Computed values

rhombohedral LaAlO3 (R-3c), +2.4% uniaxial strain along [1-100] by MACE-MPA-0 (machine-learned potential) -> volume 11.3 A^3/atom; vs expt.: unstrained LaAlO3 (R-3c): volume = 11.05 Å³/atom (diffraction)